Simulation summary

LaZnAsO [R-3m] | PBEsol | calculated minimum direct band gap 0.940 eV; vs measured: LaZnAsO (tetragonal ZrCuSiAs-type, P4/nmm): band gap = 1.5 eV (quoted from earlier work)
monoclinic MnAgO₄ [P2₁/c, no. 14], substitutional nitrogen impurity at the oxygen site (NO), 4e (0.42, 0.62, 0.84) | r2SCAN with HSE06 band edges (remark: further charges may be stable) | unpaired-spin count for q = +2 1 | unpaired-spin count for q = +1 0.00 | unpaired-spin count for q = -1 0.00
Ge4F4I3Br [Cm] | rVV10 | calculated minimum direct band gap 2.278 eV
La2PdAu3Ge4 [P-4m2] | r²SCAN | La 5d electron count per atom (filled states) 2.1 | occupied La 5d band center relative to the Fermi level -2.64 eV | La 4f electron count per atom (filled states) 0.2 | occupied La 4f band center relative to the Fermi level -1.94 eV | Pd 4d electron count per atom (filled states) 9.3 | occupied Pd 4d band center relative to the Fermi level -3.13 eV
monoclinic MoTiHf₂N₄ [P2/m, no. 10] | MACE-MPA-0 (machine-learned potential) (remark: without LO-TO splitting) | highest optical phonon frequency at Γ 522 cm⁻¹
orthorhombic Zn₆Au₅Ag [Immm, no. 71] | r²SCAN | Ag 4d electron count per atom (filled states) 9.9 | occupied Ag 4d band center relative to the Fermi level -5.37 eV | Au 5d electron count per atom (filled states) 9.8 | occupied Au 5d band center relative to the Fermi level -5.18 eV | Zn 3d electron count per atom (filled states) 10 | occupied Zn 3d band center relative to the Fermi level -7.93 eV
ZnTi0.625Ge0.375O3 [R-3], random alloy | r²SCAN | mean atomic volume 10.1 A^3/atom
BaVOF4 [Fdd2], (010) surface, ending in F over OF, from the bulk band edges | r2SCAN+U | surface electron affinity χ 3.08 eV
tetragonal CdMgGe₂P₄ [I-4, no. 82] | PET-MAD-S 1.6 (machine-learned potential) | elastic constant C44 45.56 GPa | Poisson's ratio ν_H in the Hill approximation 0.290 | polycrystalline P-wave velocity 5.472 km/s | aggregate shear-wave velocity V_S 2.977 km/s | θ_D from elastic constants 351.1 K
BaGa4Sb2O12 [I4/m] | r²SCAN | mean atomic volume 12.1 A^3/atom
monoclinic CuPtSr₂ [P2₁/m, no. 11] | r²SCAN (remark: metallic, and in good metals electrons carry most of the heat) | ratio of bulk to shear moduli (K/G) 1.87 | speed of longitudinal sound waves 3.28 km/s | speed of sound (transverse waves) 1.83 km/s | Debye-averaged speed of sound 2.04 km/s | Debye temperature (Θ_D) 202 K | glass limit of κ_lat 0.43 W/m·K
Cs3PdF5 [P4/mbm] | r2SCAN + SOC | spin splitting of the valence band 0.00 meV | linear-in-k valence-band spin-splitting parameter 0.00 eV Å | magnitude of the conduction-band spin splitting 0.00 meV | coefficient α of the linear-in-k spin splitting in the conduction band 0.00 eV Å
monoclinic ZrSe₂Cl₂ [C2/m, no. 12] | LDA | calculated energy band gap 0.96 eV
orthorhombic PbSnFe [Ima2, no. 46], ferromagnetic (110) planes stacked antiferromagnetically | HSE06 (remark: doubtful: the cell isn't fully relaxed) | calculated energy band gap 0.00 eV
monoclinic U₂PaCs₃Se₆ [C2/m, no. 12] | r2SCAN+rVV10 | U 5f electron count per atom (filled states) 3.1 | occupied U 5f band center relative to the Fermi level -0.95 eV | Se 4p electron count per atom (filled states) 4.7 | occupied Se 4p band center relative to the Fermi level -3.80 eV
ZnV3O8 [Iba2] | r2SCAN+U and HSE06 | static dielectric constant κ 12.4
cubic Sn₁₂Co₄Ca [Im-3, no. 204] | r²SCAN | Ca 3d projected DOS at the Fermi level (states/eV per Ca atom) 0.22 | Co 3d projected DOS at the Fermi level (states/eV per Co atom) 0.94 | Sn 5s projected DOS at the Fermi level (states/eV per Sn atom) 0.049 | Sn 5p projected DOS at the Fermi level (states/eV per Sn atom) 0.35
monoclinic ordered CdSe₀.₆₂₅Te₀.₃₇₅ [Pm, no. 6], substitutional antimony impurity at the selenium site (SbSe) (site 1 of 5), 1/10 substitution | AM05 (remark: doubtful: it includes the strain energy of another functional's geometry) | substitution energy 2.06 eV
monoclinic NbLuO₄ [P2/c, no. 13], substitutional fluorine impurity at the oxygen site (FO), at (x, y, z) = (0.25, 0.07, 0.59), Wyckoff 4g | r2SCAN with HSE06 band edges (remark: further charges may be stable) | unpaired-spin count for q = +1 0.00 | unpaired-spin count for q = 0 1
orthorhombic Sc₃GeS₂ (001) [Immm, no. 71], 22.3 Å thick film | r²SCAN | surface energy γ 1.14 J m⁻²
monoclinic AlBa₂H₇ [C2/c, no. 15] | HSE06 | calculated energy band gap 4.00 eV
K2SCl4Br2 [I4/m] | PET-OMAD-S (machine-learned potential) | modulus of rigidity (Hill average) 5.24 GPa | Young's modulus (Voigt–Reuss–Hill average) 13.89 GPa | elastic constant C11 25.41 GPa | elastic constant C12 4.16 GPa | elastic constant C13 9.15 GPa | elastic constant C33 23.68 GPa
hexagonal Zn₆Pt₃La₂ [P-62m, no. 189] | r²SCAN | η_Q(La) 0.00
MgAl2O4 [Pnma] | r2SCAN + SOC | spin splitting of the valence band 0.00 meV | linear-in-k valence-band spin-splitting parameter 0.00 eV Å | magnitude of the conduction-band spin splitting 0.00 meV | coefficient α of the linear-in-k spin splitting in the conduction band 0.00 eV Å